Calculated properties

strontium lanthanum vanadium oxide (SrLaVO₄) (I4mm) by DFT-HSE06 → largest unsigned sphere-projected magnetic moment among vanadium sites 1.44 Bohr magnetons
Sr₂MnGe₂O₇ (P4̄2₁m) by DFT-HSE06 → largest unsigned sphere-projected magnetic moment among manganese sites 4.05 Bohr magnetons [experimental value: ordered moment 3.99 μB (for Mn, 2.5 K, neutron powder diffraction)]
Ni2IrSe4 (Imma) by DFT-HSE06 → largest unsigned sphere-projected magnetic moment among nickel sites 1.27 Bohr magnetons, largest unsigned sphere-projected magnetic moment among iridium sites 0.15 Bohr magnetons
UB₄O₈ (C2/c) by DFT-HSE06 → largest unsigned sphere-projected magnetic moment among uranium sites 1.74 Bohr magnetons
FrRa2Co2F9 (R3m) by DFT-HSE06 → largest unsigned sphere-projected magnetic moment among cobalt sites 2.63 Bohr magnetons
CaRh3O4 (Pm-3n) by DFT-HSE06 → largest unsigned sphere-projected magnetic moment among rhodium sites 0.47 Bohr magnetons
Ni8RuS8 (Fm-3m) by DFT-HSE06 → largest unsigned sphere-projected magnetic moment among nickel sites 1.18 Bohr magnetons, largest unsigned sphere-projected magnetic moment among sulfur sites 0.21 Bohr magnetons, largest unsigned sphere-projected magnetic moment among ruthenium sites 0.12 Bohr magnetons
cesium potassium cobalt bromide (CsKCo₂Br₈) (P1̄) by DFT-HSE06 → largest unsigned sphere-projected magnetic moment among cobalt sites 2.87 Bohr magnetons, largest unsigned sphere-projected magnetic moment among bromine sites 0.17 Bohr magnetons
MgCr₃(SO₄)₃(SeO₄)₃ (P1) by DFT-HSE06 → largest unsigned sphere-projected magnetic moment among chromium sites 2.46 Bohr magnetons
lithium silver manganese chloride (LiAgMn₂Cl₆) (R3) by DFT-HSE06 → largest unsigned sphere-projected magnetic moment among manganese sites 4.49 Bohr magnetons
CuCo3(PO4)4 (Pm) by DFT-HSE06 → largest unsigned sphere-projected magnetic moment among cobalt sites 3.11 Bohr magnetons, largest unsigned sphere-projected magnetic moment among oxygen sites 0.14 Bohr magnetons
rhodium iridium oxide (RhIrO₄) (Cmmm) by DFT-HSE06 → largest unsigned sphere-projected magnetic moment among iridium sites 0.56 Bohr magnetons, largest unsigned sphere-projected magnetic moment among oxygen sites 0.16 Bohr magnetons